DFT results

ThNF (space group R-3m), at 600 K | DFT-r2SCAN | frequency below which heat is carried (50%) 60 cm-1 | frequency below which heat is carried (90%) 182 cm-1
CsK2BS3 (space group Pmmn) | r2SCAN+rVV10 | magnetic moment 0.00 μB/atom
Mg2Pb3S3Se2 (space group R-3m), -1% biaxial strain in the (10-10) plane | DFT-PBEsol | lowest optical phonon at the zone centre (negative if imaginary) 37.17 cm⁻¹
HfRuP (space group P-62m) | DFT-r2SCAN | colour CIELAB (L*) 77 | colour CIELAB (a*) -1 | colour CIELAB (b*) 2 | colour CIELAB (C*) 2
Ni2Mn3Sb(PO4)6 (space group P1) | DFT-HSE06 | sizes of the largest moments within atomic spheres (Mn) 3.31 μB | sizes of the largest moments within atomic spheres (Ni) 1.77 μB
NiW0.375Mo0.625O4 (space group P2/c), random-alloy phase | r2SCAN+U | mean nearest neighbour distances (W–O) 1.94 Å | mean nearest neighbour distances (Mo–O) 1.94 Å
Y5Rh2Au (space group I4/mcm) | DFT-r2SCAN | nearest neighbours (Y–Rh) 2.85 Å | nearest neighbours (Y–Au) 3.20 Å
Rb2Cr2O7 (space group C2/c) | DFT-r2SCAN | highest mode slope 6.3 cm-1/GPa | highest mode Gruneisen parameter 0.12 | least Gruneisen parameter of modes from 50 cm-1 -0.26 | bulk modulus 19 GPa
chalcopyrite CdGeAs2, arsenic-on-cadmium antisite defect (As_Cd) | DD-RSH-CAM | transition level above valence band (+1/0) 0.59 eV | transition level below conduction band (+1/0) 0.00 eV
LiAgMn2Cl6 (space group R3) | r2SCAN+U | Curie temperature 68 K | mean field temperature 95 K | Curie Weiss temperature -102 K | magnon bandwidth 10 meV
Hf2ZrN4 (space group Cmcm), neutral nitrogen monovacancy (V_N) (next to 3 Hf and 2 Zr), 42-atom host supercell | AM05 (remark: doubtful) | net spin moment of the cell 0.003 μB | largest spin moment on one atom 0.000 μB
Rb2ScPuTe4 (space group P2/m) | r2SCAN+rVV10 | formation energy -1.45 eV/atom
Ba2YInTe5 (space group Cmc21), geometry optimized at the r²SCAN+rVV10 level | HISS | calculated band gap 1.66 eV [measured: band gap = 1.36 eV (powder, diffuse reflectance)]
Sr2Pt2Au (space group Immm) | DFT-r2SCAN | plasma frequency 4.00 eV | rms Fermi velocity 6.74 ×10⁵ m/s | resistivity times mean free path 21.9 ×10⁻¹⁶ Ω m² | lowest plasma frequency 3.17 eV | highest plasma frequency 4.80 eV | resistivity times mean free path along best axis 17.3 ×10⁻¹⁶ Ω m²
lead chlorapatite (Pb5(PO4)3Cl) | DFT-r2SCAN (remark: has imaginary modes; without LO-TO splitting) | highest zone-center phonon 1083 cm-1
KLaSn2O6 (space group P4/mmm), -1.2% axial strain in the [100] direction | DFT-r2SCAN | electron effective mass 0.24 m_e
EuPdGe (space group P21/c) | DFT-r2SCAN | states at the Fermi level 0.50 per eV per atom
LaGeSb (space group Cmcm) | r2SCAN+rVV10 | shear modulus 44.1 GPa | Young's modulus 109 GPa | Poisson ratio 0.24 | density 6.83 g/cm³ | hydrostatic bulk modulus 68.4 GPa | universal anisotropy index 0.24
double perovskite Nd2NiMnO6 | r2SCAN+U shifted to the HSE06 gap (remark: 4f levels left out) | onset of direct absorption at 1 per μm 3.36 eV | calculated onset above band gap 0.50 eV | onset of direct absorption at 10 per μm 3.40 eV | direct absorption at 589 nm 0.00 per μm | efficiency of an ideal solar cell 0.5 μm thick by direct absorption 1.6 %
Ti2RuZn (space group P4/mmm) | M06-SX | calculated band gap 0.00 eV
Ca3P4 (space group Fdd2) | DFT-r2SCAN | electron effective mass 0.63 m_e
NaSr3TaO6 (space group R-3c) | DFT-r2SCAN | rms displacement along one axis at 0 K (Na) 0.061 Å | rms displacement along one axis at 0 K (Sr) 0.039 Å | rms displacement along one axis at 0 K (Ta) 0.027 Å | rms displacement along one axis at 0 K (O) 0.059 Å
TlHgO(PO4) (space group C2/c) | DFT-r2SCAN | mean Bader charge (Tl) 1.77 e | mean Bader charge (Hg) 1.18 e | mean Bader charge (P) 3.84 e | mean Bader charge (O) -1.36 e
ZnSb2 (space group P21/c) | r2SCAN+rVV10 and r2SCAN | mean longitudinal polar phonon 17 meV